First-principles data

1. wurtzite HgSe: r2SCAN+rVV10 volume 29.0 Å^3/atom [lab value: HgSe (F-43m): volume = 28.07 Å³/atom (diffraction)]
2. ScAg₂Al (Fm-3m, cubic): r2SCAN meta-GGA volume 17.6 Å^3/atom [lab value: volume = 17.68 Å³/atom (diffraction)]
3. Cr₂Rh₃Ir₃ (Pmmm, orthorhombic): r2SCAN meta-GGA volume 13.6 Å^3/atom
4. SrTeF₆ (P2₁/c, monoclinic): r2SCAN meta-GGA volume 15.6 Å^3/atom
5. Cu₂SiO₄ (I4₁/amd, tetragonal): r2SCAN+U volume 10.2 Å^3/atom
6. Na₂₀Ag₃CuGe₈Se₂₈ (P2, monoclinic): HSEsol volume 25.0 Å^3/atom
7. CsYTl2I6 (R3): r2SCAN meta-GGA volume 50.6 Å^3/atom
8. Co3PtNi2 (I41/amd): PET-OMat-S (machine-learned potential) volume 11.7 Å^3/atom
9. SeS₂ (P1, triclinic): r2SCAN+rVV10 volume 27.3 Å^3/atom
10. CdZn₃Te₃Se (Pmm2, orthorhombic): HSE06 hybrid DFT volume 28.9 Å^3/atom
11. LuO(OH) (Amm2, orthorhombic): r2SCAN meta-GGA volume 11.1 Å^3/atom
12. ZnIn₂Te₄ (P-42m, tetragonal): r2SCAN meta-GGA volume 34.3 Å^3/atom
13. Ta₄Rh (I4/m, tetragonal): HSEsol volume 16.7 Å^3/atom
14. CdClI (P3m1): DFT-LDA volume 26.9 Å^3/atom
15. CuTlO₂ (R-3m, rhombohedral): BEEF-vdW volume 16.4 Å^3/atom
16. CdZrN2 (R-3m): AM05 volume 12.7 Å^3/atom
17. PdV₂S₅ (C2/m, monoclinic): r2SCAN meta-GGA volume 17.6 Å^3/atom
18. Ni2In3 (P-3m1), -0.8% uniaxial strain along [11-20]: DFT (PBEsol) volume 17.3 Å^3/atom [lab value: unstrained Ni2In3 (P-3m1): volume = 17.65 Å³/atom (diffraction)]
19. Sr₃MgO₄ (Pm-3m, cubic): DFT (PBEsol) volume 15.4 Å^3/atom
20. γ′-Ni3Al (Pm-3m): MACE-MPA-0 (a learned potential that was trained on PBE), at its own relaxed structure and not DFT's volume 11.3 Å^3/atom
21. Co₅CuTi₆ (Cmmm, orthorhombic), -2% biaxial strain in the (100) plane: r2SCAN meta-GGA (remark: doubtful) volume 13.2 Å^3/atom
22. pseudowollastonite-type BaGeO₃ (C2/c, monoclinic): r2SCAN meta-GGA volume 18.3 Å^3/atom
23. EuLuCuTe₃ (Cmcm, orthorhombic): r2SCAN+rVV10 volume 27.9 Å^3/atom
24. Zr₃Pt₃Al₂Ga (Amm2, orthorhombic): MACE-MPA-0 (machine-learned potential) volume 17.9 Å^3/atom
25. CsFeF6 (R-3m): HSE06 hybrid DFT volume 18.4 Å^3/atom
26. NaK2I3 (I4/mmm): TM volume 39.5 Å^3/atom
27. TiZnB (P-3m1, trigonal): r2SCAN+rVV10 volume 12.3 Å^3/atom
28. HfTiRuRh (F-43m, cubic): r2SCAN meta-GGA volume 15.8 Å^3/atom
29. Na₅HF₄ (R-3m, rhombohedral): r2SCAN meta-GGA volume 12.4 Å^3/atom
30. MoAg₂ (R-3m, rhombohedral): PET-MAD-S 1.6 (machine-learned potential) volume 16.6 Å^3/atom
31. HfSe2S (P-1): rev-vdW-DF2 volume 22.2 Å^3/atom
32. RbP3 (I4/mcm): DFT (PBEsol) volume 32.0 Å^3/atom